Simulation summary

AlInN3Sc in P3m1, no. 156 by MACE-MPA-0 (machine-learned potential) → C44 99.13 GPa, Poisson's ratio (Hill) 0.274, isotropic aggregate VP 7.801 km s⁻¹, transverse acoustic velocity vT in polycrystalline form 4.356 km s⁻¹, Debye temperature ΘD from the average sound velocity 649.4 K
AuRbTe in P63/mmc, no. 194 by LDA → atomic volume 31.3 Å³ per atom [lab value: volume 32.81 Å³/atom (diffraction)]